DFT results

MgThN2 in R-3m
functional: DFT-HSE06
computed E_g (direct): 3.19 eV

Tl2PbP2O7 in R32
functional: DFT-HSE06
computed E_g (direct): 4.62 eV
computed band gap including spin-orbit coupling: 3.37 eV
computed min. direct gap (incl. SOC): 4.04 eV

PtGaIrTeS2 in P21
functional: DFT-HSE06
computed E_g (direct): 0.87 eV
mass density: 10.12 g cm⁻³
formation energy ΔE_cp relative to the most competing phases: 98 meV per atom

ZnAmCl4 in I41/a
functional: r2SCAN+rVV10
computed E_g (direct): 1.24 eV
computed band gap including spin-orbit coupling: 0.56 eV

Ba2(CN2)F2 in P-3m1
functional: GW (G0W0@r2SCAN)
computed E_g (direct): 5.97 eV
quasiparticle renormalization factor Z at the VBM: 0.80
quasiparticle weight at the conduction band minimum: 0.87
computed band gap including spin-orbit coupling: 5.88 eV
computed min. direct gap (incl. SOC): 5.95 eV

RbCo2ScBr8 in C2/m
functional: r2SCAN+U+rVV10
computed E_g (direct): 2.69 eV

Sr5Mn3O12F in P63/m
functional: DFT-HSE06
computed E_g (direct): 3.57 eV

cubic Ag2WO4
functional: r2SCAN0
computed E_g (direct): 4.43 eV
experimental value: band gap 3.21 eV (powder, diffuse reflectance)

YVO4 in I41/amd, on the r2SCAN structure
functional: DD-r2SCANH with spin-orbit coupling
computed E_g (direct): 5.56 eV
experimental value: band gap 3.8 eV

C14H16N2O3S in Pc
functional: r2SCAN+rVV10
computed E_g (direct): 2.55 eV

Pr2GaSbO7 in Imma
functional: DFT-HSE06
remark: 4f levels left out
computed E_g (direct): 3.96 eV
computed band gap including spin-orbit coupling: 3.92 eV
computed min. direct gap (incl. SOC): 3.96 eV

ZrCuSiAs-type LaMnAsO in P4/nmm
functional: GW (G0W0@r2SCAN)
computed E_g (direct): 1.67 eV
computed band gap including spin-orbit coupling: 1.39 eV
quasiparticle renormalization factor Z at the VBM: 0.73
quasiparticle weight at the conduction band minimum: 0.70
experimental value: band gap 1.07 eV (tetragonal, ceramic, DC resistivity), band gap 1.0 eV (approximate)

Ge2Sb2O9 in C2/c
functional: DFT-HSE06
computed E_g (direct): 2.76 eV

SrAs2S4 in P1
functional: DFT-r2SCAN
computed E_g (direct): 1.71 eV

BaCu3O4 in Cmmm
functional: DFT-HSE06
computed E_g (direct): 3.29 eV

Bi2Ga4O9 in Pbam
functional: DFT-HSE06
computed E_g (direct): 4.28 eV
computed band gap including spin-orbit coupling: 4.08 eV
experimental value: band gap 2.75 eV (powder)

CoSnIrTe2S in P21
functional: DFT-HSE06
computed E_g (direct): 1.07 eV

Mg2OF2 in R-3m
functional: DFT-HSE06
computed E_g (direct): 7.06 eV

MgFeVO4 in P41
functional: DFT-HSE06
computed E_g (direct): 2.03 eV

antiferroelectric orthorhombic NaNbO3 in Pbcm, on the r2SCAN structure
functional: LC-ωPBE
computed E_g (direct): 9.25 eV
experimental value: smallest direct gap 4.45 eV (295 K, spectroscopic ellipsometry)

Cs2LiAuCl6 in I4/mmm
functional: DFT-HSE06
computed E_g (direct): 2.50 eV
computed band gap including spin-orbit coupling: 2.31 eV
computed min. direct gap (incl. SOC): 2.54 eV

Hf(SeO3)2 in P-3
functional: DFT-HSE06
computed E_g (direct): 5.81 eV
computed band gap including spin-orbit coupling: 5.24 eV

Eu2(SO4)3 in R-3c
functional: DFT-r2SCAN
computed E_g (direct): 0.43 eV

K2TlNpCl6 in P21/c
functional: r2SCAN+rVV10
computed E_g (direct): 1.89 eV
computed band gap including spin-orbit coupling: 1.68 eV